Simulation summary

2H-tungsten diselenide was studied in RPBE (remark: it relaxed far from the starting structure), where its volume equals 28 Å³/atom. Measurements on it find a volume of 20.26 Å³/atom (diffraction).
Within SevenNet-l3i5 (machine-learned potential), In7P4As3 (R3m) (R3m atomic arrangement with 14% mixed pairs) is found to have a volume of 28 Å³/atom.
Within r²SCAN, ordered ZnSe0.5Te0.5 (P3m1) is found to have a volume of 26 Å³/atom.
Within r²SCAN, ordered K0.5Na0.5TaO3 (R3) is found to have a volume of 12 Å³/atom.